Calculated properties

Compound  Space group  Theory  Maximum fraction of atoms other than O and H dissolved or released as gas at pH 7 between −0.7 and 0.7 V [%]  Volume of oxygen-bearing solid products relative to the original volume at the maximum Pourbaix decomposition energy (pH 7, −0.7 to 0.7 V)  Maximum aqueous decomposition free energy ΔG_pbx between −0.7 and 0.7 V at pH 7 [eV/atom]
RhSbSe  P2₁3  a Pourbaix diagram (r²SCAN+rVV10, with tabulated energies of ions and oxides)  33  1.1  0.31